* CoPt2Zn8 in Immm: r2SCAN largest spin moment within a sphere 1.47 μB
* NaCaVO4 in Cmcm, Ti_V center, 1 in 4: PBEsol net spin moment of the cell 1 μB, largest spin moment on one atom 0.260 μB
* Ca6Sn2NF in Fm-3m, valence-band holes: r²SCAN with spin–orbit coupling (remark: The undoped crystal's own electrons and holes change the coefficient by 10 μV/K or more up to 10¹⁸ per cm³ at 600 K and up to 10¹⁹ at 900 K, and the second set's often at heavier doping and lower temperature too. Those values hang on the gap, and on giving electrons and holes the same relaxation time. r2SCAN usually makes a gap too narrow. HSE06 gives these bands a gap of 0.51 eV) highest power factor over relaxation time (with a coefficient of at least 100 microvolt per K, 300 K) 3.7 ×10¹⁰ W/(m K² s), highest power factor over relaxation time (with a coefficient of at least 100 microvolt per K, 600 K) 14 ×10¹⁰ W/(m K² s), highest power factor over relaxation time (with a coefficient of at least 100 microvolt per K, 900 K) 35 ×10¹⁰ W/(m K² s)
* La3Ga2Ge4 in C2/m: r2SCAN resistivity times mean free path along worst axis 30.9 ×10⁻¹⁶ Ω m²
* GeSi4C5 in I-4: GFN1-xTB (tight binding) hole mass (harmonic mean over directions) 0.702 m_e
* Tl2H2Te in R-3m: r²SCAN+rVV10 field gradient Vzz (Tl) 2.09 ×10²¹ V/m², field gradient's asymmetry (Tl) 0.00, field gradient Vzz (H) 3.08 ×10²¹ V/m², field gradient's asymmetry (H) 0.00, quadrupole coupling size (H) 0.213 MHz, highest NQR line (H) 0.159 MHz
* Zr6PdSi2 in P-62m: PET-MAD-S 1.6 (machine-learned potential) elastic constant C44 64.08 GPa, Poisson's ratio (Hill average) 0.302, longitudinal speed of sound in a polycrystal 5.211 km/s, transverse speed of sound in a polycrystal 2.777 km/s, elastic Debye temperature 340.1 K
* Cd4MgSeTe4 in I-4m2: PET-OMAD-S (machine-learned potential) lowest optical phonon at the zone centre (negative if imaginary) 27.39 cm⁻¹
* ThCuAsO in P4/nmm: r2SCAN energy of formation -2.11 eV per atom
* wurtz-kesterite Li2ZnSnS4: r2SCAN bulk over shear modulus 2.09, longitudinal sound speed 4.66 km/s, transverse sound speed 2.52 km/s, mean sound speed 2.81 km/s, Debye temperature 301 K, minimum lattice thermal conductivity 0.70 W/(m K)
* MgTi4Fe3Co2 in R-3m, no spin: r2SCAN energy of formation -0.17 eV per atom
* Cu2(SeH)Se in C2/m: r²SCAN+rVV10 mean Bader charge (Cu) 0.44 e, mean Bader charge (H) -0.07 e, mean Bader charge (Se) -0.41 e
* LaRh2Ga2 in P4/nmm: r2SCAN electron phonon coupling lambda 0.90, three lowest branches share of lambda 57 %, superconducting temperature 3.5 K, superconducting temperature anisotropic 3.8 K, superconducting temperature by McMillan's formula 3.8 K, superconducting temperature by Allen and Dynes formula 4.0 K [experiment: electron–phonon coupling constant = 0.641 (polycrystal, by McMillan's formula, McMillan formula)]
* CuV6O15 in P1: r²SCAN+U bulk over shear modulus 1.78, longitudinal sound speed 5.32 km/s, transverse sound speed 3.01 km/s, mean sound speed 3.35 km/s, Debye temperature 435 K, minimum lattice thermal conductivity 1.2 W/(m K)
* CaPt5Sb2 in Immm: r2SCAN states at the Fermi level 0.74 per eV per atom
* CoZnIn in Pmmm: r2SCAN mean Bader basin volume (Co) 14.0 Å³, mean Bader basin volume (Zn) 16.2 Å³, mean Bader basin volume (In) 20.8 Å³